First-principles data

GaPtSm (space group Pnma, no. 62) / DFT-r2SCAN / electrons per atom (filled shells, Ga 4p): 2.2 / band centre from the Fermi level (filled shells, Ga 4p): -2.82 eV
Sc8Hf (space group I4/mmm) / DFT-r2SCAN / states at the Fermi level: 1.30 per eV per atom
ReO3-type uranyl oxide, W_U / r²SCAN with HSE06 band edges (remark: The perfect crystal gains by a distortion that a defect or a carrier set off in another calculation, so it is probably unstable at 0 K, and these numbers are for the undistorted form) / transition level above valence band (+3/+2): 0.95 eV / transition level below conduction band (+3/+2): 2.29 eV / transition level above valence band (+2/+1): 0.96 eV / transition level below conduction band (+2/+1): 2.28 eV / transition level above valence band (+1/0): 1.04 eV / transition level below conduction band (+1/0): 2.20 eV
Zn2CeCsBr8 (space group R-3, no. 148) / r²SCAN+U / electrons per atom (filled shells, Cs 5p): 6.0 / band centre from the valence band top (filled shells, Cs 5p): -7.08 eV / electrons per atom (filled shells, Ce 5d): 1.5 / electrons per atom (filled shells, Ce 4f): 1.2 / band centre from the valence band top (filled shells, Ce 4f): -0.10 eV / electrons per atom (filled shells, Zn 3d): 10
Hf2Si (space group P-62m) / DFT-r2SCAN / reflectance (450 nm): 44 % / reflectance (550 nm): 59 % / reflectance (633 nm): 60 % / reflectance (650 nm): 60 %
Hf3SrBaS8 (space group Cm, no. 8) / DFT-r2SCAN / lowest optical phonon at the zone centre (negative if imaginary): 58.71 cm⁻¹
Zn11AlSn (space group C2/m) / DFT-r2SCAN / unscreened plasma energy of free electrons: 6.73 eV / least unscreened plasma energy over polarisations: 6.27 eV / lowest plasmon: 12.88 eV / plasmonic quality −ε1/ε2 at 633 nm: 1.7 / sunlight absorbed by an opaque piece: 13 % / daylight through a 10 nm film: 10 %
Pb4SrBaAs4 (space group P2/m, no. 10) / rVV10 / energy of formation: -0.56 eV/atom
MgZrTi3S8 (space group R-3m) / DFT-HSE06 / calculated least direct gap: 0.40 eV
NiCaRb2Br6 (space group Fm-3m, no. 225) / r²SCAN+U+rVV10 shifted to the HSE06 gap / onset of direct absorption at 10 per μm: 3.92 eV / direct absorption at 589 nm: 0.00 per μm / efficiency of an ideal solar cell 0.5 μm thick by direct absorption: 0.6 %
Mn16GeSi15O48 (space group P1, no. 1) / PBE0 / density: 3.81 g/cm³ / energy above competing phases: 6 meV/atom
BaSiN2 (space group Cmce, no. 64), Va_N, 8f (0, 0.1, 0.42) / r²SCAN with HSE06 band edges / unpaired electrons (charge +3): 0.00 / unpaired electrons (charge +2): 1 / unpaired electrons (charge +1): 0.00 / unpaired electrons (charge 0): 1 / unpaired electrons (charge -1): 0.00
Nb2TaSb (space group P42/mmc, no. 131) / DFT-r2SCAN / reflectance (450 nm): 56 % / reflectance (550 nm): 56 % / reflectance (633 nm): 54 % / reflectance (650 nm): 55 %
LiBeN2H5F4 (space group Pna21) / DFT-r2SCAN / static permittivity: 5.4
Co0.75Mn0.25Si (space group P213, no. 198), random-alloy phase / DFT-r2SCAN / mixing energy: 27.4 meV/atom / interaction parameter: 0.292 eV per shared site / net spin moment: 0.27 μB/atom / density: 6.60 g/cm³ / volume above Vegard's law: -0.2 %
In5NbSc6 (space group Cmmm, no. 65) / DFT-r2SCAN / volume: 22.0 Å³/atom
VTe4 (space group P4/nbm) / r²SCAN+rVV10 / shear modulus: 15.7 GPa / Young's modulus: 41.3 GPa / Poisson ratio: 0.32 / density: 6.57 g/cm³ / hydrostatic bulk modulus: 28.2 GPa / universal anisotropy index: 22
Cr4MgO8 (space group R-3m, no. 166) / r²SCAN+U (remark: has imaginary modes; without LO-TO splitting) / top optical phonon: 691 cm-1
O-Al-Si glass (25 at.% Al and 12.5 at.% Si, balance O), Li_i, average over sites, Fermi level at the valence band maximum, chemical potential of Li set to bcc metal / DFT-r2SCAN (remark: the same calculation in HSE06 failed its lab check; a learned potential made the glass) / formation energy (charge +1): -4.47 eV / formation energy (charge 0): 0.04 eV
GaCuSrN (space group P4/nmm, no. 129) / r²SCAN+SOC (remark: doubtful) / density of states within about 0.2 eV of the Fermi level: 0.260 states/eV per atom
AgNiSnS4 (space group Imma) / DFT-r2SCAN / sizes of spin moments (with spin-orbit coupling, Ni): 0.93 μB / net spin moment (with spin-orbit coupling): 1.00 μB per formula unit
Rh4MgY2As3 (space group P-4m2, no. 115) / DFT-r2SCAN / mean interband ε2 from 800 to 2500 nm: 33
C10H10N12NiO2 (space group P21/c, no. 14) / r²SCAN+rVV10 shifted to the HSE06 gap / refractive index at long wavelengths: 1.80 / electronic permittivity: 3.25 / refractive index at 589 nm: 1.85 / birefringence at long wavelengths: 0.471 / birefringence at 589 nm: 0.521 / Abbe number: 25
scandium trifluoride (space group P2221, no. 17) / DFT-r2SCAN / bulk modulus: 88 GPa; vs observed: ScF3 (Pm-3m): bulk modulus 60 GPa (powder, high-pressure diffraction in silicone oil)